At the DFT (LDA) level, a neutral Cd interstitial in CdZn4S5 (Cm) (30-atom cell, from the pure elements) (remark: doubtful: it includes the strain energy of another functional's geometry) shows a ΔEf of 3.01 eV.
According to DFT-PBEsol, Ba2YZrO6 (C2/m) has a formation enthalpy of -3.09 eV atom⁻¹.
At the DFT-r2SCAN level, DyCuAl (P-62m) shows a formation enthalpy of -0.50 eV atom⁻¹.
At the DFT-r2SCAN level, a tetraberyllium boride/silicon (111) Schottky contact shows an interfacial energy γ of 1.27 J m⁻².
At the r2SCAN+U level, Cd2Mn3O8 (C2/m) (evaluated at temperature T = 600 K) shows a median mean free path Λ of thermal energy carriers of 25 nm, a median group speed of heat-conducting phonon modes of 3.2 km/s and a median τph (heat carriers) of 7.6 ps.
At the DFT-r2SCAN level, SrGe2O5 (C2/c) (remark: elastically unstable) shows an elastic stiffness constant C44 of -13.0 GPa, an elastic stiffness constant C55 of 80.3 GPa, an elastic stiffness constant C66 of 54.8 GPa, an elastic stiffness constant C15 of 42.8 GPa, an elastic stiffness constant C25 of 3.5 GPa and an elastic stiffness constant C35 of -12.8 GPa.
At the r2SCAN+rVV10 with HSE06 band edges level, K at the Ba position in Ba3InSe4Br (I4/mcm) (8h site at (0.15, 0.65, 0)) (remark: further charges may be stable) shows a FWHM at room temperature of the luminescence from electron capture by a centre of charge 0 of 0.53 eV.
According to HSE06 + SOC, In0.3125Ga0.6875P/In0.0625Ga0.9375As0.4375P0.5625 on GaAs(001) has an electron barrier from In0.3125Ga0.6875P into In0.0625Ga0.9375As0.4375P0.5625 of -0.034 eV, a hole barrier from In0.3125Ga0.6875P into In0.0625Ga0.9375As0.4375P0.5625 of -0.226 eV, a calculated band gap of In0.3125Ga0.6875P of 1.960 eV and a calculated band gap of In0.0625Ga0.9375As0.4375P0.5625 of 1.701 eV.
At the DFT-PBEsol level, LaNi2As2 (P-3m1) (lattice fixed to that of SrNi2As2) shows a calculated E_gap of 0.00 eV.
According to r2SCAN+rVV10 shifted to the HSE06 gap, NaAt (Fm-3m) has a long-wavelength index of refraction of 1.98, a clamped-ion dielectric permittivity ε(∞) of 3.93, a refractive index at 589 nm of 2.06, an Abbe number of 17, an energy at which direct absorption first reaches 1 per micrometre of 3.43 eV and a calculated absorption onset relative to the band gap of 0.02 eV.
According to r2SCAN+rVV10, Cs2KLuAs2 (Ibam) has a principal component of the electric field gradient at the arsenic site of 4.84 ×10²¹ V/m², an As-site field-gradient asymmetry parameter of 0.13, an abs(CQ) for As of 36.4 MHz and a highest-frequency As NQR line of 18.3 MHz.
At the r2SCAN + SOC level, K2ZnTiSe4 (I-4) shows a magnitude of the valence-band spin splitting of 9 meV and a spin-splitting energy ΔE (CB) of 0.00 meV.
According to r2SCAN+U, the (011) surface of BaSr3Co4O12 (P1) (ending in 2 Sr over 2 O, from the bulk band edges) has a surface electron affinity χ of 3.16 eV.
At the DFT-r2SCAN level, molybdenum mononitride (MoN) (P-6m2) shows a density ρ of 9.14 g/cc, an E_hull (compound itself excluded from the hull) of 48 meV/atom, an energy of cohesion of 5.71 eV atom⁻¹ and a density of states at the Fermi energy of 0.39 per eV per atom. When MoN (hexagonal) is measured, the density is 9.18 g/cm³ (theoretical density).
At the r2SCAN with HSE06 band edges level, P at the Si position in Ag2MgSiS4 (I-4) shows a zero-phonon energy for hole capture at a centre of charge 0 of 2.18 eV, a Franck–Condon relaxation energy on hole trapping by the 0 charge state of 0.76 eV, an average phonon energy ⟨ħω⟩ for hole trapping at a defect of charge 0 of 33 meV, a Huang–Rhys factor (lower bound) for hole capture in the 0 charge state of 22.9, a classical hole capture barrier from the configuration coordinate diagram (initial charge 0) of 0.65 eV and an emission peak energy for radiative hole capture in charge state 0 of 1.41 eV.
At the r2SCAN + SOC level, Cu2HgSiSe4 (Pmn21) (remark: The undoped crystal's own electrons and holes change the coefficient by 10 μV/K or more up to 10¹⁹ per cm³ at 600 K and up to 10²⁰ at 900 K, and the second set's often at heavier doping and lower temperature too. Those values, of which some even have their sign reversed, hang on the gap, and on giving electrons and holes the same relaxation time. r2SCAN usually makes a gap too narrow. HSE06 gives these bands a gap of 1.01 eV) shows a thermoelectric power of the undoped crystal parallel to the c axis at room temperature of -454 uV/K, a thermoelectric power of the undoped crystal parallel to the c axis at 600 K of -229 uV/K and a thermoelectric power of the undoped crystal parallel to the c axis at 900 K of -159 uV/K.
According to DFT-r2SCAN, argentous fluoride (AgF) (P63/mmc) (under biaxial strain of -1.2% in the (0001) plane) has a lowest optical phonon frequency at Γ (imaginary shown as negative) of 62.48 cm^-1.
At the DFT-HSE06 level, Ba6Sc2Ti4O17 (P63/mmc) shows a calculated minimum direct band gap of 4.21 eV and a calculated band gap with SOC of 4.21 eV.
At the mBEEF level, PtBr3 (P321) shows an average volume per atom of 28.3 Å3/atom. Measurements on PtBr3 (R-3) find a volume of 27.06 Å³/atom (diffraction).
According to MACE-MPA-0+D3(BJ) (machine-learned potential), ScZrTaO6 (P42nm) has a shear modulus (VRH average) of 88.54 GPa, a Young's modulus (Voigt–Reuss–Hill average) of 231.5 GPa, a stiffness matrix element C11 of 247.6 GPa, a stiffness matrix element C12 of 182.3 GPa, a stiffness matrix element C13 of 135.6 GPa and a stiffness matrix element C33 of 419.2 GPa.
At the r2SCAN+rVV10 with HSE06 band edges level, a film of sodium chloride (110) on Bi2Se3O10 (110) shows a hole barrier from NaCl into Bi2Se3O10 of 0.0303 eV and an electron barrier from Bi2Se3O10 into NaCl of 2.02 eV.
At the DFT-r2SCAN level, Sr2Au6Si (Fm-3m) shows a free-carrier plasma frequency of 5.99 eV, a Fermi velocity vF (rms) of 9.79 ×10⁵ m/s and a λ × ρ0 of 14.2 ×10⁻¹⁶ Ω m².
At the DFT-HSE06 level, In at the Hf position in non-crystalline hafnium-oxygen (33.3 at.% Hf and 66.7 at.% O) (avg. over sites) (remark: this method missed its lab check; a learned potential made the glass) shows a vertical (Franck–Condon) 0 → -1 transition level above the VBM of 2.62 eV, a vertical transition level (0 → -1), depth below the conduction band minimum of 2.99 eV, a vertical (Franck–Condon) -2 → -1 transition level above the VBM of 3.06 eV, a vertical transition level (-2 → -1), depth below the conduction band minimum of 2.56 eV, a vertical (Franck–Condon) -2 → -3 transition level above the VBM of 5.31 eV and a vertical transition level (-2 → -3), depth below the conduction band minimum of 0.31 eV.
At the r2SCAN with HSE06 band edges level, Zr at the Sc position in cubic scandium sesquioxide (Wyck. 8a, frac. coords. 0 0 0) shows an E(0/+1) - E_VBM of 4.91 eV and an E_CBM - E(0/+1) of 0.78 eV.